Computed values

DFT-r2SCAN predicts that BiTiSb [No. 46] has a ⟨q_Bader⟩(Ti) of 1.08 e, a ⟨q_Bader⟩(Bi) of -0.41 e and a ⟨q_Bader⟩(Sb) of -0.66 e. r²SCAN+rVV10 predicts that L12 Fe₃Ge has a ratio of the two largest principal plasma energies (smaller/larger) of 1, a solar absorptance of a flat surface of 38 %, a visible light transmission (VLT) at 10 nm film thickness of 23 %, a LSPR quality factor −ε′/ε″ (λ = 633 nm) of 0.30, a spectral reflectance at 633 nm of 63 % and a variation of reflectance R with polarisation at 633 nm of 0 points. DFT-r2SCAN gives Ir₃Ni [No. 65] a magnitude of the spin contribution to the nickel magnetic moment in the presence of SOC of 1.02 μB and a total spin mag. moment incl. SO coupling of 2.04 μB per formula unit. DFT-r2SCAN predicts that SnAuMgLa [No. 216] has an unscreened free-carrier plasma energy ħω_p of 2.53 eV, a lowest bulk plasmon energy of 12.17 eV, a LSPR quality factor −ε′/ε″ (λ = 633 nm) of 0.30, a solar-weighted absorptance of an optically thick sample of 35 %, a daylight transmittance of a 10 nm film of 25 % and a mean interband ε″ (800–2500 nm) of 46. HSE06+D3 gives HgBrI [No. 36] (1 GPa) a cell volume per atom of 35.1 Å3/atom. r²SCAN+rVV10 predicts that a-Ta–Hf–Y–O (14.2 at.% Ta, 10.3 at.% Hf, 7.7 at.% Y and 67.7 at.% O) (remark: a learned potential made the glass) has a harmonic specific heat at 500 K of 0.359 J g⁻¹ K⁻¹ and a harmonic specific heat at 600 K of 0.371 J g⁻¹ K⁻¹. r²SCAN + spin-orbit coupling gives negative charge carriers (e⁻) in AsO₂ [No. 62] a thermopower at 600 K for a doping level of 1e+18 cm⁻³ of -671 μV K⁻¹, a thermopower at 600 K for a doping level of 1e+19 cm⁻³ of -473 μV K⁻¹, a thermopower at 600 K for a doping level of 1e+20 cm⁻³ of -277 μV K⁻¹ and a thermopower at 600 K for a doping level of 1e+21 cm⁻³ of -102 μV K⁻¹. G₀W₀@HSE06 predicts that YbSiN₂ [No. 14] (start: HSE06) has a minimum direct G0W0 band gap (HSE06 starting point) of 1.86 eV. a hybrid's calculation of manganese's light (HSE06 ΔSCF on r²SCAN+U's structure, scaled to measurement) predicts that hydroxylherderite (CaBePO₅H) has an emission energy Eem of Mn²⁺ of 2.14 eV. r²SCAN+rVV10 predicts that Ca₂SBr₂ [No. 166] has a ⟨q_Bader⟩(Ca) of 1.53 e, a ⟨q_Bader⟩(S) of -1.53 e and a ⟨q_Bader⟩(Br) of -0.77 e. DFT-r2SCAN gives TiHgTeO₆ [No. 163] an occupation n_5d per Hg atom of 9.9, an occupied Hg 5d band center relative to the valence band maximum of -4.44 eV, an occupation n_3d per Ti atom of 1.9, an occupied Ti 3d band center relative to the valence band maximum of -3.25 eV, an occupation n_5s per Te atom of 0.7 and an occupied Te 5s band center relative to the valence band maximum of -9.45 eV. DFT-r2SCAN predicts that AlGaPdRu [No. 47] has a ⟨q_Bader⟩(Ru) of -1.36 e, a ⟨q_Bader⟩(Pd) of -1.17 e, a ⟨q_Bader⟩(Ga) of 0.54 e and a ⟨q_Bader⟩(Al) of 1.99 e. r²SCAN+rVV10 predicts that NiCoTe4 [C2/m] has a real permittivity ε′ at 633 nm of -3.5 and an imaginary part of the dielectric function at 633 nm of 21. DFT-r2SCAN predicts that MgAg2Zn9 [R-3m] has a C11 of 160 GPa, a C12 of 57.3 GPa, a C13 of 53.5 GPa, a C33 of 172 GPa, a C44 of 48.7 GPa and a C14 of 3.6 GPa. HSE06, on the structure from r²SCAN+U, of the electrons alone, at long wavelengths predicts that VTiO₃ [No. 148] has a refractive index n (HSE06) of 2.776 and a birefringence at the HSE06 level of 0.264. r²SCAN+rVV10 predicts that SrTeSe₂ [No. 1] has an occupation n_5s per Te atom of 1.9, an occupied Te 5s band center relative to the valence band maximum of -11.29 eV, an occupation n_5p per Te atom of 3.9, an occupied Te 5p band center relative to the valence band maximum of -3.19 eV, an occupation n_4p per Se atom of 4.8 and an occupied Se 4p band center relative to the valence band maximum of -2.73 eV.